Computed values

r2SCAN gives cubic NbMo2Cr (space group F-43m) a modulus of elasticity in shear of 90.9 GPa, a modulus of elasticity of 239 GPa, a Poisson's coefficient ν of 0.32, a ρ_calc of 9.17 g/cm³, a bulk modulus −V(∂P/∂V) of 218 GPa and a universal elastic anisotropy index of 0.71. r2SCAN predicts that MoPdNi2Ge2 (space group P4mm) has a unit-cell parameter a of 3.607 Å, a unit-cell edge length c of 6.245 Å, a ρ_calc of 9.503 g/cm³ and a nearest-neighbor distance averaged over all atoms of 2.424 Å. r2SCAN with HSE06 band edges gives antisite Pb on the Zr sublattice (PbZr) in monoclinic PZT 80/20 (space group Cm) (2a site at x = 0.45, y = 0, z = 0.11, growth conditions giving the lowest defect formation energy) (remark: further charges may be stable) an E_f(q = -1, EF = E_VBM) of 3.51 eV and an E_f(q = -2, EF = E_VBM) of 5.34 eV. r2SCAN+rVV10 with HSE06 band edges predicts that monolayer PbI2 on a Ti2CCl2 electrode (remark: this method failed a lab check: a barrier's change between two contacts, against spectra) has a hole Schottky barrier of 1.84 eV. r2SCAN gives orthorhombic BaLaGa3O7 (space group Cmm2) a calculated energy gap of 4.0 eV. r2SCAN predicts that orthorhombic NbNiRuPt (space group Pmmm) has a magnitude of CQ(Ni) of 8.36 MHz, a Ni NQR frequency ν_NQR (highest line) of 4.68 MHz, a ruthenium electric field gradient (Vzz) of -5.89 ×10²¹ V/m², an EFG asymmetry parameter η at the Ru site of 0.92, a magnitude of CQ(Ru) of 65.5 MHz and a Ru NQR frequency ν_NQR (highest line) of 17.6 MHz. MS1 gives a neutral Mg monovacancy (VMg) in monoclinic BaMg4In8 (space group C2/m) (26-atom supercell) an average DOS within approximately ±0.4 eV of the Fermi level of 0.423 states/eV per atom. r2SCAN predicts that tetragonal Sc5NiGa4 (space group P4/mmm) has a closest Sc–Ni contact distance of 2.76 Å and a closest Sc–Ga contact distance of 2.88 Å. r2SCAN + spin-orbit coupling gives hexagonal Cs3V2Cl9 (space group P6_3/mmc) a MAE density of -0.088 MJ/m³ and a magnetic anisotropy energy (MAE) of -0.11 meV per magnetic atom. r2SCAN+U predicts that BaCrF4 (space group I4/mcm) has a heat of formation of -3.5 eV atom⁻¹. r2SCAN predicts that tetragonal W2RuNi (space group P4/mmm) has a basal-plane ρe-ph at room temperature of 13.74 micro-ohm cm, a phonon-induced electrical resistivity in the c direction at room temperature of 14.58 micro-ohm cm, a total EPC strength λ of 0.434 and an electron mean free path at room temperature of 7.735 nm. r2SCAN+U+rVV10 gives monoclinic C4H14Br2N2NiO6 (space group P2_1/c) a Bader partial charge averaged over N sites of -1.14 e, a Bader partial charge averaged over H sites of 0.41 e, a Bader partial charge averaged over Ni sites of 1.43 e, a Bader partial charge averaged over C sites of 1.01 e, a Bader partial charge averaged over O sites of -1.25 e and a Bader partial charge averaged over Br sites of -0.73 e. r2SCAN+rVV10 predicts that rhombohedral TiSiTe3 (space group R-3) has a layer exfoliation energy of 18.3 meV/Å², an energy of exfoliation of 74 meV atom⁻¹ and a monolayer ionization energy of 5.09 eV. r2SCAN+U+rVV10 predicts that PbHgMnCl6 (space group P-31c) has a mh* (ab plane) of 2.0 m0 and a hole effective mass along the c axis of 1.7 m0. r2SCAN with HSE06 band edges gives Zn vacancy in ZnSnAsP (space group I212121) (remark: further charges may be stable) a (+1/0) thermodynamic transition level above the valence band edge of 0.24 eV, a (+1/0) thermodynamic transition level below the conduction band edge of 0.90 eV, a (0/−2) thermodynamic transition level above the valence band edge of 0.38 eV and a (0/−2) thermodynamic transition level below the conduction band edge of 0.76 eV. r2SCAN predicts that tetragonal Zr2FeRu (space group P4/mmm) has a ħω_p (intraband, unscreened) of 3.82 eV, a minimum unscreened plasma energy over polarizations of 3.31 eV, a lowest plasmon energy of 13.02 eV, an αs (opaque sample) of 43 %, a luminous transmittance of a 10 nm thick film of 19 % and an energy width ΔE of the hyperbolic window of 0.00 eV. r2SCAN+rVV10 predicts that the (001) surface of tetragonal CsBrF (space group I4/mmm) (top layer F, then Cs) has an outward shift δz of outer F atoms with respect to mid-slab of -0.01 Å. r2SCAN+U gives NiGeO3 (space group R-3) (at 300 K) a frequency at which the normalised accumulated lattice thermal conductivity reaches 50% of 87 cm-1 and a frequency at which the normalised accumulated lattice thermal conductivity reaches 90% of 210 cm-1. r2SCAN gives cubic Co4SnSe8 (space group F-43m) (at a temperature of 600 K) a phonon frequency below which 50% of the heat is carried for a grain size of 100 nm of 51 cm-1 and a phonon frequency below which 90% of the heat is carried for a grain size of 100 nm of 103 cm-1. HSE06 gives MgMoO4 (space group Cmcm) a calculated energy gap of 5.4 eV. Experiment gives MgMoO4 (C2/m) an optical gap of 4.97 eV (the energy at which the edge's Urbach tails converge, from 100 to 500 K, by optical absorption, on a single crystal). r2SCAN predicts that Sc6S5 (space group C2/m) has a bulk modulus of 96 GPa. r2SCAN+rVV10 gives trigonal RbTlCaCl6 (space group P312) an energy above the convex hull of 27 meV atom⁻¹, an atomisation energy per atom of 3.35 eV atom⁻¹, a ρ_calc of 3.12 g/cm³ and a formation energy with SOC of -1.863 eV atom⁻¹. HSE06+D3(BJ) predicts that orthorhombic C2H2N2S (space group Pnma) has a lowest optical-branch frequency at the BZ center (negative for an imaginary mode) of 28.00 cm-1. r2SCAN gives Cd2Zn3O5 (space group P4/mmm) a magnetization M of 0.0 μ_B/atom. revPBE+D3 predicts that ZnB12O14(OH)10 (space group P21/c) has a heat of formation of -1.9 eV atom⁻¹. r2SCAN + spin-orbit coupling gives hole transport in orthorhombic Ta2NbO7F (space group Cmmm) a maximum PF/τ at room temperature of 16 ×10¹⁰ W/(m K² s), a maximum PF/τ at 600 K of 30 ×10¹⁰ W/(m K² s) and a maximum PF/τ at 900 K of 45 ×10¹⁰ W/(m K² s). HSE06 predicts that monoclinic BiGaO4 (space group P2/c) has a heat of formation of -1.2 eV atom⁻¹. r2SCAN+rVV10 predicts that orthorhombic Cs5AsS4Cl2 (space group Amm2) has an electron density-of-states effective mass of 2.3 m0, an electron effective density of states (Nc) at room temperature of 8.6e+19 cm⁻³, an energy difference between the first and second conduction bands of 1.47 eV, a hole effective mass of 4.8 m0, a hole DOS effective mass of 13 m0 and a Nv at room temperature of 1.2e+21 cm⁻³. LDA gives tetragonal Cr2Ir2Co2GaSi (space group P-4m2) an average DOS within approximately ±0.2 eV of the Fermi level of 0.653 states/eV per atom, a near-EF spin polarization of 79.99 %, a polycrystalline shear modulus in the Voigt-Reuss-Hill approximation of 69.61 GPa, a VRH Young's modulus of 192.0 GPa, a second-order elastic constant C11 of 406.8 GPa and a second-order elastic constant C12 of 139.4 GPa. r2SCAN gives the (100) surface of SrMgSn (space group Pnma) (8.1 Å film) a nearest-neighbor distance averaged over all atoms of 3.003 Å, a film thickness measured between the outermost atomic centers of 7.291 Å and a smallest interatomic separation of 2.740 Å. N12 predicts that orthorhombic WPO4 (space group Cmcm) (15 GPa) (remark: doubtful: the cells may be in different spin or electronic states, so their differences needn't come from the stated change) has a bulk modulus of 210 GPa. r2SCAN predicts that cubic MgNi4Bi (space group F-43m) has an ε′(633 nm) of -9.2 and an imaginary permittivity ε″ at 633 nm of 20.